Computed values

At the a hybrid's calculation of manganese's light (HSE06 ΔSCF on r2SCAN+U's structure, scaled to measurement) level, trigonal ZnHfN<sub>2</sub> (P3m1) shows an emission energy E<sub>em</sub> of Mn²⁺ of 1.841 eV.